hybrid DFT (HSE06) run on monoclinic Bi2AsS2 [C2/m, #12] finished: computed energy gap = 0.58 eV
PBEsol+D3 run on tetragonal Cd2PbS3 [I-4m2, #119] finished: computed energy gap = 1.33 eV
hybrid DFT (HSE06) run on rhombohedral BaScAlB2O7 [R3, #146] finished: computed energy gap = 6.09 eV
HSE06@PBE run on monoclinic TaSbO5 [P2/m, #10] finished: computed energy gap = 2.48 eV
DFT (r2SCAN) run on monoclinic CuAl [P2/m, #10] finished: computed energy gap = 0.00 eV; vs experiment: CuAl (body-centered orthorhombic): band gap 0 eV (metallic, no gap)
SCAN run on tetragonal Pb2SnS2Se [I4/mmm, #139], +1.5% biaxial (001) strain at constant perpendicular cell length (remark: doubtful: so small a gap may close between the k-points) finished: computed energy gap = 0.07 eV
hybrid DFT (HSE06) run on cubic Li2AgSb [Fm-3m, #225] finished: computed energy gap = 0.00 eV
DFT (PBEsol) run on hexagonal LiMg7 [P-6m2, #187] finished: computed energy gap = 0.00 eV
DFT (PBEsol) run on cubic CsRb3Cl4 [Pm-3m, #221] finished: computed energy gap = 4.67 eV
hybrid DFT (HSE06) run on Tl2Cu2TiSe4 [P42/mcm] finished: computed energy gap = 1.45 eV
DFT (PBEsol) run on rhombohedral Ga2NP [R3m, #160], lattice fixed to that of Al2NP finished: computed energy gap = 0.00 eV
DFT (r2SCAN) run on orthorhombic Mo2CoB2 [Immm, #71] finished: computed energy gap = 0.00 eV
DFT (r2SCAN) run on Ir6GeP2 [I4/mmm] finished: computed energy gap = 0.00 eV
hybrid DFT (HSE06) run on tetragonal Si2ON2 (disilicon dinitride oxide) [P42/m, #84] finished: computed energy gap = 6.30 eV
DFT (r2SCAN) run on tetragonal YTaCo4Sn2 [I41/amd, #141] finished: computed energy gap = 0.00 eV
DFT (r2SCAN) run on tetragonal Na2PdH4 [I4/mmm, #139] finished: computed energy gap = 2.53 eV
hybrid DFT (HSE06) run on orthorhombic Cs2HgTa2O7 [Imm2, #44] finished: computed energy gap = 2.41 eV
r2SCAN+rVV10 run on RbCuGeS3 [P2221] finished: computed energy gap = 1.36 eV
hybrid DFT (HSE06) run on monoclinic CsH2PO4 (CDP) [P21, #4] finished: computed energy gap = 7.07 eV
hybrid DFT (HSE06) run on sphalerite zinc telluride finished: computed energy gap = 2.25 eV; vs experiment: band gap 2.39 eV (2 K)
hybrid DFT (HSE06) run on hexagonal lanthanum oxysulfide finished: computed energy gap = 4.13 eV
hybrid DFT (HSE06) run on orthorhombic PdF4 (palladium tetrafluoride) [Fdd2, #43] finished: computed energy gap = 2.98 eV
DFT (r2SCAN) run on trigonal Bi2HgSn2F4 [P-3m1, #164] finished: computed energy gap = 0.00 eV
TPSS run on tetragonal BaNi2PAs [P4mm, #99], AFM, alternating (110) planes finished: computed energy gap = 0.00 eV
hybrid DFT (HSE06) run on trigonal TiS2 (titanium(IV) sulfide) [P-3m1, #164] finished: computed energy gap = 0.71 eV; vs experiment: band gap 0.2 eV (approximate, degenerate semiconductor)
hybrid DFT (HSE06) run on ZnBe4SeS4 [Imm2] finished: computed energy gap = 2.94 eV
GLLB-SC run on hexagonal lithium peroxide [P63/mmc, #194], under uniaxial strain of +0.8% in the [11-20] direction finished: computed energy gap = 4.22 eV; vs experiment: unstrained LiO (P63/mmc): optical gap 3.0 eV (powder, 295 K, UV/Vis diffuse reflectance)
G0W0 with spin-orbit coupling run on monoclinic RbTlBi2S4 [P2/m, #10] finished: computed energy gap = 1.00 eV
r2SCAN+rVV10 run on alpha-uranium(VI) oxide [P-3m1, #164] finished: computed energy gap = 2.01 eV; vs experiment: UO3 (P-3m1): band gap 2.26 eV (film, UV-vis spectroscopy)
r2SCAN+rVV10 run on RuOsAl4 [Cmmm] (remark: doubtful: so small a gap may close between the k-points) finished: computed energy gap = 0.09 eV
GW (G0W0@PBE) run on rhombohedral CaCN2 (calcium cyanamide) [R-3m, #166] finished: computed energy gap = 5.46 eV
hybrid DFT (HSE06) run on cubic Li4Zn4AsP3 [P-43m, #215] finished: computed energy gap = 1.59 eV